DFT results

Formula  Symmetry  lab value  Method  Result
C$_{2}$H$_{12}$N$_{6}$O$_{8}$S$_{2}$Zn  No. 122  -  r2SCAN  ordinary refractive index 1.533; n (E ∥ c) 1.537
BaSe2S  P-421m  -  r2SCAN  ordinary refractive index 2.593; n (E ∥ c) 2.410
ordered MgTe$_{0.75}$S$_{0.25}$  No. 25  -  r2SCAN and r2SCAN+rVV10  refractive index n$_{a}$ (E ∥ a) 2.187; n$_{b}$ 2.188; n (E ∥ c) 2.186
SnSrN$_{2}$  No. 122  -  r2SCAN  ordinary refractive index 2.438; n (E ∥ c) 2.378
Li$_{8}$GeO$_{6}$  No. 185  -  r2SCAN  ordinary refractive index 1.659; n (E ∥ c) 1.664
AlZnAsSe  No. 160  -  r2SCAN  ordinary refractive index 2.694; n (E ∥ c) 2.717
IO$_{2}$F (iodyl fluoride)  No. 19  -  r2SCAN  refractive index n$_{a}$ (E ∥ a) 1.924; n$_{b}$ 2.125; n (E ∥ c) 2.030
LiAsF$_{6}$·3H$_{2}$O  No. 186  -  r2SCAN  ordinary refractive index 1.427; n (E ∥ c) 1.403
CaCl$_{2}$·6H$_{2}$O  No. 150  refractive index 1.55 (antarcticite, at 589 nm, in the basal plane), refractive index 1.495 (antarcticite, single crystal, at 589 nm, along c)  r2SCAN  ordinary refractive index 1.577; n (E ∥ c) 1.526
monoclinic Cu$_{2}$SiS$_{3}$  No. 9  -  r2SCAN  refractive index n for polarisation along θ = 76° from z, φ = 180° from x 2.770; n$_{b}$ 2.806; refractive index n for polarisation along θ = 14° from z, φ = 0° from x 2.850
Ba3La4O9  R3  -  r2SCAN  ordinary refractive index 1.995; n (E ∥ c) 1.983
Al$_{2}$GaN$_{3}$  No. 9  Al2GaN3 (alloy, P63mc): refractive index 2.176 (film, in the basal plane, prism coupling at 632.8 nm)  r2SCAN  n$_{b}$ 2.146